trigonal Cu2NiW in P-3, no. 147 | a learned potential, harmonic, at constant volume, without any electrons' part, on a structure that the potential relaxed and DFT didn't | harmonic phonon heat capacity at 298 K calculated with a machine-learned potential 93.6 J/(mol K)
orthorhombic MnLiNa2F5 in Ima2, no. 46 | a learned potential, harmonic, at constant volume, on a structure that the potential relaxed and DFT didn't | harmonic phonon heat capacity at 298 K calculated with a machine-learned potential 194.4 J/(mol K)
Ba3Mo2O9 in R-3c | a learned potential, harmonic, at constant volume, without any electrons' part, on a structure that the potential relaxed and DFT didn't | harmonic phonon heat capacity at 298 K calculated with a machine-learned potential 274 J/(mol K)
MoTeSe in P63mc | a learned potential, harmonic, at constant volume, on a structure that the potential relaxed and DFT didn't | harmonic phonon heat capacity at 298 K calculated with a machine-learned potential 69.6 J/(mol K)
triclinic Ta8Mg15PbN24 in P1, no. 1 | a learned potential, harmonic, at constant volume, without any electrons' part, on a structure that the potential relaxed and DFT didn't | harmonic phonon heat capacity at 298 K calculated with a machine-learned potential 869 J/(mol K)
monoclinic GeS3 in C2, no. 5 | PET-MAD, harmonic, at constant volume, on a structure that the potential relaxed and DFT didn't | harmonic phonon heat capacity at 298 K calculated with a machine-learned potential 88.0 J/(mol K)
trigonal WRu2O6 in P321, no. 150 | PET-OMat, harmonic, at constant volume, on a structure that the potential relaxed and DFT didn't | harmonic phonon heat capacity at 298 K calculated with a machine-learned potential 165.6 J/(mol K)
monoclinic IrIn2O5 in C2/m, no. 12 | PET-MAD, harmonic, at constant volume, on a structure that the potential relaxed and DFT didn't | harmonic phonon heat capacity at 298 K calculated with a machine-learned potential 153.6 J/(mol K)
CaAg2 in Imma | a learned potential, harmonic, at constant volume, without any electrons' part, on a structure that the potential relaxed and DFT didn't | harmonic phonon heat capacity at 298 K calculated with a machine-learned potential 72.6 J/(mol K)
Tb2Ge2O7 in Fd-3m, element: Ge | a learned potential, harmonic, at constant volume, without any electrons' part, on a structure that the potential relaxed and DFT didn't | harmonic phonon heat capacity at 298 K calculated with a machine-learned potential 204 J/(mol K); vs experimental value: Tb2Ge2O7 (P41212): heat capacity 227.1 J/(mol K) (polycrystal, 298 K, DSC at 350-1000 K)
trigonal Ge3SiTe5 in P-3, no. 147 | PET-MAD, harmonic, at constant volume, on a structure that the potential relaxed and DFT didn't | harmonic phonon heat capacity at 298 K calculated with a machine-learned potential 215.1 J/(mol K)
Zn2TiMoN4 in R3m | PET-MAD, harmonic, at constant volume, on a structure that the potential relaxed and DFT didn't | harmonic phonon heat capacity at 298 K calculated with a machine-learned potential 148.0 J/(mol K)
In2WN2 in P63/mmc | PET-MAD, harmonic, at constant volume, on a structure that the potential relaxed and DFT didn't | harmonic phonon heat capacity at 298 K calculated with a machine-learned potential 101.5 J/(mol K)
cubic AuCsGe2Cl6 in Pa-3, no. 205 | a learned potential, harmonic, at constant volume, without any electrons' part, on a structure that the potential relaxed and DFT didn't | harmonic phonon heat capacity at 298 K calculated with a machine-learned potential 233 J/(mol K)
orthorhombic In3Ni2Sc4Si in Amm2, no. 38 | PET-OMat, harmonic, at constant volume, on a structure that the potential relaxed and DFT didn't | harmonic phonon heat capacity at 298 K calculated with a machine-learned potential 235 J/(mol K)
monoclinic Al2Si2O7 in C2/c, no. 15 | a learned potential, harmonic, at constant volume, without any electrons' part, on a structure that the potential relaxed and DFT didn't | harmonic phonon heat capacity at 298 K calculated with a machine-learned potential 164 J/(mol K)
Ru3Te5 in Cmc21 | PET-MAD, harmonic, at constant volume, on a structure that the potential relaxed and DFT didn't | harmonic phonon heat capacity at 298 K calculated with a machine-learned potential 190.4 J/(mol K)
monoclinic Au5La3Si2 in Cm, no. 8 | PET-MAD, harmonic, at constant volume, on a structure that the potential relaxed and DFT didn't | harmonic phonon heat capacity at 298 K calculated with a machine-learned potential 241 J/(mol K)
cubic IrGaBaKO6 in F-43m, no. 216 | a learned potential, harmonic, at constant volume, without any electrons' part, on a structure that the potential relaxed and DFT didn't | harmonic phonon heat capacity at 298 K calculated with a machine-learned potential 202 J/(mol K)
tetragonal GaAuTi2 in I4/mmm, no. 139 | PET-OMat, harmonic, at constant volume, on a structure that the potential relaxed and DFT didn't | harmonic phonon heat capacity at 298 K calculated with a machine-learned potential 94.8 J/(mol K)
orthorhombic Sn2MgY3 in Immm, no. 71 | PET-OMat, harmonic, at constant volume, on a structure that the potential relaxed and DFT didn't | harmonic phonon heat capacity at 298 K calculated with a machine-learned potential 144.6 J/(mol K)
Zn2Au2O3 in P21/c | PET-MAD, harmonic, at constant volume, on a structure that the potential relaxed and DFT didn't | harmonic phonon heat capacity at 298 K calculated with a machine-learned potential 144.9 J/(mol K)
monoclinic Ti2Cu2GeO8 in C2/m, no. 12 | a learned potential, harmonic, at constant volume, on a structure that the potential relaxed and DFT didn't | harmonic phonon heat capacity at 298 K calculated with a machine-learned potential 237 J/(mol K)
ZnNbF6 in Pnma | PET-OMat, harmonic, at constant volume, on a structure that the potential relaxed and DFT didn't | harmonic phonon heat capacity at 298 K calculated with a machine-learned potential 171.2 J/(mol K)